spinel MnLu2Se4 by r2SCAN+rVV10 → maximum spin moment within an atomic sphere 4.33 μB
GdNiO3 (space group Pnma) by r²SCAN → energy above the convex hull 0.0 meV/atom, atomization energy per atom 5.90 eV atom⁻¹, ρ_calc 8.17 g/cm^3
Ba2LiNS (space group P4/mmm) by PET-OMat-S (machine-learned potential) → E_f -1.0 eV atom⁻¹
Gd4Ca3O9 (space group R3) by r2SCAN and HSE06 → maximum effective transverse piezoelectric coefficient e31,f 0.87 C m⁻²
KTeF5 (space group Pbcm) by diffusion Monte Carlo on cohesion (with LDA's fixed nodes) → atomisation energy per atom calculated with diffusion QMC 3.53 eV atom⁻¹
Al2CuIr2NiTi2 (space group P-4m2) by r²SCAN → titanium 3d occupation number per atom 2.9, Ti 3d-band center vs. EF (occupied states) -2.70 eV, nickel 3d occupation number per atom 8.8, Ni 3d-band center vs. EF (occupied states) -2.65 eV, iridium 5d occupation number per atom 8.1, Ir 5d-band center vs. EF (occupied states) -3.59 eV
Zn2BaSb2 (space group Pnma) by r2SCAN+rVV10 → distance between the nearest zinc and antimony atoms 2.65 angstrom, distance between the nearest barium and antimony atoms 3.48 angstrom
InY3O6 (space group R-3) by r²SCAN → r2SCAN gap without SOC 4.23 eV; vs measured: Y1.5In0.5O3 (alloy, Ia-3): band gap = 4.7 eV (film, UV-vis transmission)
Al3Cu2 (space group P-3m1) by r2SCAN, from the Fermi surface → mean plasma energy ħω_p 6.22 eV
Sn9Pd2Sr3 (space group Immm) by r²SCAN → 450 nm reflectance 60 %, 550 nm reflectance 60 %, 633 nm reflectance 61 %, 650 nm reflectance 62 %
Nb2MoTaTi2C6 (space group C2), biaxial ε∥ = -0.5%, (001) plane by PET-MAD-S 1.6 (machine-learned potential) → lowest ω_opt(Γ) (< 0 if imaginary) 90.37 1/cm
Ru3Hf3SiP2 (space group P-62m) by r²SCAN → E_f -1.1 eV atom⁻¹